DFT results

WOBr₃ (space group P1̄) by r2SCAN+rVV10 -> energy above competing phases -15 meV/atom
ilmenite LiNbO₃(101̄1) surface, 13.0 Å thick film by rev-vdW-DF2 (remark: doubtful: it includes the strain energy of another functional's geometry) -> surface energy 0.94 J/m²
KTaO₃ (space group Pm3̄m), biaxially strained by -2.4% in the (001) plane by SCAN -> calculated band gap 2.62 eV [measured: unstrained KTaO3 (Pm-3m): band gap 3.5 eV (powder, diffuse reflectance)]
CeSF (space group P4/nmm) by PBE -> energy of formation -2.92 eV per atom
RbLiS (space group P4/nmm) by r2SCAN+rVV10 -> volume 23.1 Å³ per atom [measured: volume 23.67 Å³/atom (diffraction)]
Pb₂BrCl₃ (space group R3m) by DD-r2SCANH with spin-orbit coupling -> excess of the least direct gap over the band gap by DD-r2SCANH 0.06 eV
VOBrCl (space group C2) by r2SCAN+rVV10 -> density-of-states mass of the electrons 7.30 mₑ, electron mass in the lightest direction 0.73 mₑ, electrons' distance to the next band at their edge 0.02 eV, density-of-states mass of the holes 19.19 mₑ, hole mass in the lightest direction 9.17 mₑ, holes' distance to the next band at their edge 0.16 eV
TaTiMo₂ (space group P2/m) by optB88-vdW -> energy of formation -0.10 eV per atom
CaAl₂Si₂ (space group P3̄m1) by r²SCAN -> energy of formation -0.35 eV per atom
TaPt₂Cu (space group I4/mmm) by r²SCAN -> calculated band gap 0.00 eV
Co₃OsAl₄ (space group Im3̄m) by LDA -> energy of formation -0.59 eV per atom
InAs (space group R3m) by PBE -> calculated band gap 0.00 eV [measured: InAs (sphalerite, F-43m): band gap 0.36 eV (at Γ)]